## Ba3Zn2P4 (C2/m)
PBEsol results
E_f: -0.88 eV/atom

## Al2BaO4 (P-31m)
r2SCANh results
E_f: -3.34 eV/atom
experiment: Al2BaO4 (P63): formation enthalpy = -2324 kJ/mol (298 K, Kubaschewski's thermochemical tables)

## O6RuV2 (P-1)
r2SCAN+U results
E_f: -2.07 eV/atom

## CaH6Pd (R-3m)
PBEsol results
E_f: -0.29 eV/atom

## BaC (C2/m), spin polarization neglected
r²SCAN results
E_f: -0.08 eV/atom

## Ga8Ir3Tm3 (Immm)
r²SCAN results
E_f: -0.74 eV/atom

## F3IO (P212121)
r2SCAN+rVV10 results
E_f: -1.33 eV/atom

## Ba3LaO4 (C2/m)
r²SCAN results
E_f: -2.86 eV/atom

## Ge2O6Zr (P-31m)
LDA results
E_f: -2.62 eV/atom

## Al3La2Sn (P6/mmm)
r²SCAN results
E_f: -0.63 eV/atom

## CoI6V (C2/m)
r2SCAN+U+rVV10 results
E_f: -0.30 eV/atom

## Ni3Pt5 (Cmmm)
r²SCAN results
E_f: -0.10 eV/atom

## BeGa2Te4 (I-4)
r2SCAN+rVV10 results
E_f: -0.41 eV/atom

## AlMnPtRu (F-43m)
r²SCAN results
E_f: -0.72 eV/atom

## Be3Hg2S2Te3 (Imm2)
r²SCAN results
E_f: -0.42 eV/atom

## Co5GePb (P4/mmm)
LDA results
E_f: 0.27 eV/atom

## Cu2IrNi (Pmm2)
LDA results
E_f: 0.10 eV/atom

## LiCeTiO4 (P4/nmm)
r2SCAN+U results
E_f: -3.33 eV/atom

## AlB2-type NbB2 (P6/mmm)
rSCAN results
remark: doubtful: it includes the strain energy of another functional's geometry
E_f: -0.78 eV/atom
experiment: formation enthalpy = -181 kJ/mol, or -0.625 eV/atom (298 K, direct synthesis calorimetry)

## Cu3NiO14V4 (P1)
AM05 results
remark: doubtful: it includes the strain energy of another functional's geometry
E_f: -1.73 eV/atom

## C5Mo2Si3 (R3m)
PET-OMAD-S (machine-learned potential) results
E_f: 0.10 eV/atom

## AlPS3Se (P1)
PBEsol results
E_f: -0.53 eV/atom

## SSe2SiTl2 (C2/m)
r2SCAN+rVV10 results
E_f: -0.61 eV/atom

## Nb2SnC MAX phase (P63/mmc)
RPBE results
E_f: -0.41 eV/atom